According to r²SCAN+D3(BJ), Ba2HfOS3 [No. 71] has a harmonic average of the effective mass of holes over crystal directions of 0.657 m0.
According to r²SCAN+rVV10, KOsCl6 [No. 15] has a mean atomic volume of 26.9 Å^3/atom.
At the r²SCAN with HSE06 band edges level, a largely disordered Al3Be/a-ZrO2 stack, with 4.5 interfacial O atoms per nm² (remark: a learned potential made the glass; doubtful) shows a p-SBH of 4.309 eV.
According to HSE06, UCo2Ge2 [No. 139] ((001)-plane biaxial strain: +2.4%) (remark: doubtful) has an E_strain of 4.734 meV/atom and an average of the two in-plane principal stresses (tension taken as positive) of 1.407 GPa.
At the r²SCAN+U level, CaLaBiFeO6 [No. 7] (temperature: 300 K) shows a κL of 1.8 W/m·K, a κ_lat without phonon-isotope scattering of 1.8 W/m·K, a phonon thermal conductivity for a grain size of 100 nm of 1.6 W/m·K, a phononic thermal diffusivity of 0.69 mm²/s, a volumetric specific heat at constant volume of 2.65 MJ/(m³ K) and an anharmonic phonon linewidth as a percentage of phonon frequency (weighted by heat capacity) of 5.0.
According to rev-vdW-DF2, PtSSe [No. 12] ((100)-plane biaxial strain: +2.4%) has an E_strain of 13.67 meV/atom and an average of the two in-plane principal stresses (tension taken as positive) of 4.149 GPa.
At the PBEsol level, a neutral Al-on-As antisite (site 1 of 4) in GaAl6As7 [I-4m2] (28-atom cell, from the pure elements) shows a formation energy of 3.01 eV.
According to SCAN+rVV10, Te4AsP3Se2 [No. 8] has an electron effective mass m* of 0.14 m0.
At the r²SCAN with HSE06 band edges level, Tb at the Nd position (TbNd) in NdCuS2 [No. 14] (under the most favorable growth conditions for the defect) shows a formation energy at the VBM for charge state +2 of 1.01 eV and a formation energy at the VBM for charge state 0 of 0.06 eV.
At the r²SCAN+SOC level, Cd at the In position (CdIn) in InB4P5 [No. 44] (1-in-5 replacement) shows a density of states N(E) averaged over approximately EF ± 0.4 eV of 0.085 states/eV per atom.
At the r2SCAN level, ZrZn2Ga [No. 123] shows a shortest Zn–Zn bond length of 2.82 Å and a Zr–Ga nearest-neighbor distance of 2.82 Å.
According to PBEsol, YAg2Ga2 [I4/mmm] has a mean atomic volume of 19.4 Å^3/atom.
At the HSE06 level, BaCuCl4 [Cmc21] shows a computed bandgap of 2.37 eV.
According to HSE06, LaAg2O4 [No. 88] has a maximum absolute local magnetic moment on Ag (atomic-sphere integration) of 0.46 Bohr magnetons and a maximum absolute local magnetic moment on O (atomic-sphere integration) of 0.13 Bohr magnetons.
According to r2SCAN, Au2ZnSb [No. 12] has a mean Bader charge on gold atoms of -0.50 e, a mean Bader charge on zinc atoms of 0.59 e and a mean Bader charge on antimony atoms of 0.42 e.
At the PBE level, gadolinium oxide (Gd2O3) [No. 206] shows a computed Eg (direct) of 3.19 eV. Measurements on Gd2O3 (C2/m) find an optical gap of 5.1 eV (roughly, at an unstated temperature, by electron energy-loss spectroscopy, on a thinned polycrystal).
According to r2SCAN, Y3AgAl3Sn2 [No. 189] has a mean atomic volume of 22.5 Å^3/atom.
At the r²SCAN shifted to the HSE06 gap + spin-orbit coupling level, CsCl-type thallium bromide [No. 221] shows a long-wavelength refractive index of 2.45, an electronic part of the relative permittivity (εel) of 6.01, a n at 589 nm of 2.69, an optical absorption edge at 1 μm⁻¹ (direct transitions only) of 2.27 eV, a computed absorption onset relative to the band gap of 0.57 eV and an optical absorption edge at 10 μm⁻¹ (direct transitions only) of 3.28 eV. Experiment gives it a refractive index of 2.302 (extrapolated to infinite wavelength) and an electronic permittivity of 5.64 (low temperature).
According to r2SCAN, Hf2Rh4Pd2B [I4/mmm] has a bulk resistivity times mean free path along the axis where the product is largest of 24.8 ×10⁻¹⁶ Ω m².
According to r2SCAN, YBi12O20 [No. 197] has a 4d-projected local density of states at the Fermi level per eV per yttrium atom of 0.014, a 6s-projected local density of states at the Fermi level per eV per bismuth atom of 0.17, a 6p-projected local density of states at the Fermi level per eV per bismuth atom of 0.061 and a 2p-projected local density of states at the Fermi level per eV per oxygen atom of 0.46.
According to MACE-MPA-0 (machine-learned potential), TiW2Ga3 [No. 65] has a mean atomic volume of 15.6 Å^3/atom.
At the r2SCAN level, CaLaRh2In4 [No. 38] (remark: metallic, and in good metals electrons carry most of the heat) shows a Pugh's ductility index (B/G) of 2.66, a vl of 3.89 km/s, a speed of sound (transverse waves) of 1.95 km/s, a Debye velocity of 2.18 km/s, a θD of 230 K and a theoretical minimum κL of 0.54 W/m·K.
At the r²SCAN+rVV10 with HSE06 band edges level, Cmc21 K2Se3(110) on P63/mmc Li3P(10-10) shows a VBO (K2Se3 − Li3P) of 0.00883 eV and a CBO (K2Se3 − Li3P) of 0.207 eV.
At the r2SCAN level, CaRuF6 [No. 148] shows a magnetic moment of 0.25 μB per atom.
At the r2SCAN level, ScMg8Pd6 [No. 148] shows a bulk resistivity times mean free path along the axis where the product is largest of 17.6 ×10⁻¹⁶ Ω m².
At the r2SCAN level, FrSb(PO4)2 [P-3] shows an energy above the convex hull of 0.0 meV/atom, a density of 4.58 g/cm^3 and a formation energy per atom including spin-orbit coupling of -2.170 eV atom⁻¹.
According to r2SCAN, Co3Cu [R-3m] has a bulk elastic modulus of 200 GPa.
At the r2SCAN level, Cs4Sn4Br5Cl7 [No. 6] shows a mean atomic volume of 34.7 Å^3/atom.
At the r2SCAN level, MgNbPd6 [No. 123] shows a reflectance (λ = 450 nm) of 62 %, a reflectance (λ = 550 nm) of 63 %, a reflectance (λ = 633 nm) of 63 % and a reflectance (λ = 650 nm) of 63 %.
According to r2SCAN, Sc4P3 [No. 220] has a 3d-projected local density of states at the Fermi level per eV per scandium atom of 1.36 and a 3p-projected local density of states at the Fermi level per eV per phosphorus atom of 0.11.
According to r2SCAN, YMg9Zn2 [I41/amd] has a bulk resistivity times mean free path along the axis where the product is largest of 25.1 ×10⁻¹⁶ Ω m².
According to r2SCAN, TiSi2 on InGaAs2(110) has an interfacial energy of 1.34 J/m^2.